Simulation summary

Q: What does HSE06 hybrid DFT give for Zr$_{2}$N$_{2}$Se (space group P$\bar{3}$m1)?
A: The theoretical minimum vertical gap between the valence and conduction bands is 2.48 eV and the theoretical energy gap including spin-orbit interaction is 1.11 eV.

Q: What does HSE06 hybrid DFT give for LuSAt (space group Pmmn)?
A: The theoretical minimum vertical gap between the valence and conduction bands is 2.98 eV, the theoretical energy gap including spin-orbit interaction is 2.36 eV and the theoretical direct band gap with SOC is 2.36 eV.

Task: estimate the HSE06 hybrid DFT result for Sc$_{2}$GeO$_{5}$ (space group C2/c).
Answer: theoretical minimum vertical gap between the valence and conduction bands 6.18 eV and theoretical energy gap including spin-orbit interaction 6.18 eV

Task: estimate the HSE06 hybrid DFT result for YS$_{2}$ (space group C2/m).
Answer: theoretical minimum vertical gap between the valence and conduction bands 3.13 eV and theoretical energy gap including spin-orbit interaction 2.85 eV

Task: estimate the r2SCAN+rVV10 result for monoclinic C6H6LiNO4 (space group P21/c).
Answer: theoretical minimum vertical gap between the valence and conduction bands 3.09 eV

Task: estimate the HSE06 hybrid DFT result for PuAlO$_{3}$ (space group Pm$\bar{3}$m).
Answer: theoretical minimum vertical gap between the valence and conduction bands 2.79 eV

Task: estimate the r2SCAN meta-GGA result for CdO (space group P6$_{3}$mc).
Answer: theoretical minimum vertical gap between the valence and conduction bands 0.10 eV
Experiment gives CdO (Fm-3m) a smallest direct gap of 2.3 eV (approximate).

Task: estimate the r2SCAN+rVV10 result for Cs$_{2}$TeI$_{2}$Cl$_{4}$ (space group I4/mmm).
Answer: theoretical minimum vertical gap between the valence and conduction bands 2.07 eV and theoretical energy gap including spin-orbit interaction 1.72 eV

Task: estimate the HSE06+D3 result for AlGeSe$_{3}$ (space group R$\bar{3}$).
Answer: theoretical minimum vertical gap between the valence and conduction bands 2.62 eV, theoretical energy gap including spin-orbit interaction 2.23 eV, calculated density 5.12 g/cm3 and formation energy with respect to competing phases -9 meV per atom

Task: estimate the HSE06 hybrid DFT result for In$_{3}$TlCs$_{2}$F$_{12}$ (space group R$\bar{3}$m).
Answer: theoretical minimum vertical gap between the valence and conduction bands 5.31 eV, theoretical energy gap including spin-orbit interaction 5.21 eV and theoretical direct band gap with SOC 5.27 eV

Task: estimate the HSE06 hybrid DFT result for CdFeS$_{2}$O$_{8}$ (space group C2/m).
Answer: theoretical minimum vertical gap between the valence and conduction bands 3.76 eV

Task: estimate the HSE06 hybrid DFT result for hexagonal alpha-Al$_{2}$S$_{3}$.
Answer: theoretical minimum vertical gap between the valence and conduction bands 4.33 eV and theoretical energy gap including spin-orbit interaction 4.10 eV
In experiments on it, the band gap is 4.1 eV (α, 300 K).

Task: estimate the HSE06 hybrid DFT result for Np$_{3}$Se$_{5}$ (space group Pnma).
Answer: theoretical minimum vertical gap between the valence and conduction bands 1.09 eV

Task: estimate the HSE06 hybrid DFT result for Na3Li3BeS4 (space group P63mc).
Answer: theoretical minimum vertical gap between the valence and conduction bands 4.50 eV

Task: estimate the HSE06 hybrid DFT result for Al$_{2}$HgSe$_{2}$ (space group P$\bar{3}$m1).
Answer: theoretical minimum vertical gap between the valence and conduction bands 1.32 eV and theoretical energy gap including spin-orbit interaction 0.67 eV

Q: What does HSE06 hybrid DFT give for LiGeSbSe$_{3}$ (space group P3m1)?
A: The theoretical minimum vertical gap between the valence and conduction bands is 1.06 eV, the theoretical energy gap including spin-orbit interaction is 0.89 eV and the theoretical direct band gap with SOC is 0.94 eV.

Q: What does HSE06 hybrid DFT give for ScNiSb (space group F-43m)?
A: The theoretical minimum vertical gap between the valence and conduction bands is 1.37 eV and the theoretical energy gap including spin-orbit interaction is 0.59 eV.
Experimentally, ScNiSb (F-43m) has a band gap of 0.38 eV (Arrhenius fit of resistivity).

Q: What does HSE06 hybrid DFT give for Bi2IrS4Br (space group C2/m)?
A: The theoretical minimum vertical gap between the valence and conduction bands is 2.20 eV, the theoretical energy gap including spin-orbit interaction is 1.33 eV and the theoretical direct band gap with SOC is 1.75 eV.

Task: estimate the HSE06 hybrid DFT result for C$_{9}$H$_{12}$ClCuN$_{5}$O$_{6}$ (space group P$\bar{1}$).
Answer: theoretical minimum vertical gap between the valence and conduction bands 3.69 eV

Q: What does HSE06 hybrid DFT give for C$_{10}$H$_{5}$IO$_{3}$ (space group P$\bar{1}$)?
A: The theoretical minimum vertical gap between the valence and conduction bands is 3.14 eV, the theoretical energy gap including spin-orbit interaction is 3.05 eV and the theoretical direct band gap with SOC is 3.09 eV.

Task: estimate the HSE06 hybrid DFT result for C$_{5}$H$_{12}$Br$_{3}$Cu$_{2}$N (space group P$\bar{1}$).
Answer: theoretical minimum vertical gap between the valence and conduction bands 3.73 eV and theoretical energy gap including spin-orbit interaction 3.71 eV

Task: estimate the HSE06 hybrid DFT result for Cu2O (space group P21/m).
Answer: theoretical minimum vertical gap between the valence and conduction bands 0.65 eV, theoretical energy gap including spin-orbit interaction 0.35 eV and theoretical direct band gap with SOC 0.64 eV
Measurements on Cu2O (cuprite, Pn-3m) find a band gap of 2.0 eV. Measurements on Cu2O (cuprite, cubic Pn-3m) find an optical gap of 2.0 eV (single crystal, 300 K, Cu K-edge RIXS).

Q: What does r2SCAN+rVV10 give for cinnabar-type HgO?
A: The theoretical minimum vertical gap between the valence and conduction bands is 1.72 eV and the theoretical energy gap including spin-orbit interaction is 1.55 eV.
Experiment gives HgO (montroydite, Pnma) a band gap of 1.9 eV.

Task: estimate the r2SCAN+rVV10 result for Tl2PbPuBr8 (space group P2/m).
Answer: theoretical minimum vertical gap between the valence and conduction bands 0.21 eV and theoretical energy gap including spin-orbit interaction 0.34 eV

Task: estimate the r2SCAN meta-GGA result for Mg$_{3}$TeSe$_{2}$ (space group C2/c).
Answer: theoretical minimum vertical gap between the valence and conduction bands 1.72 eV

Q: What does r2SCAN+U give for CaTiF5 (space group C2/c)?
A: The theoretical minimum vertical gap between the valence and conduction bands is 2.07 eV.

Q: What does HLE17 give for Bi$_{2}$Sr$_{2}$O$_{5}$ (space group Pnma) (r2SCAN-optimized structure)?
A: The theoretical minimum vertical gap between the valence and conduction bands is 2.95 eV.

Q: What does HSE06 hybrid DFT give for C$_{12}$H$_{24}$MnN$_{6}$O$_{8}$ (space group P$\bar{1}$)?
A: The theoretical minimum vertical gap between the valence and conduction bands is 3.23 eV.

Q: What does r2SCAN+U+rVV10 give for Ag2FeBr4 (space group I-42m)?
A: The theoretical minimum vertical gap between the valence and conduction bands is 2.37 eV.

Q: What does r2SCAN+U give for CrLuF$_{6}$ (space group Fm$\bar{3}$m)?
A: The theoretical minimum vertical gap between the valence and conduction bands is 4.24 eV.

Task: estimate the HSE06 hybrid DFT result for ScCuY$_{2}$Te$_{5}$ (space group Cmc2$_{1}$).
Answer: theoretical minimum vertical gap between the valence and conduction bands 0.53 eV, theoretical energy gap including spin-orbit interaction 0.43 eV and theoretical direct band gap with SOC 0.43 eV

Q: What does HSE06 hybrid DFT give for YbCa$_{5}$O$_{6}$ (space group C2/m)?
A: The theoretical minimum vertical gap between the valence and conduction bands is 1.42 eV, the theoretical energy gap including spin-orbit interaction is 0.85 eV and the theoretical direct band gap with SOC is 0.85 eV.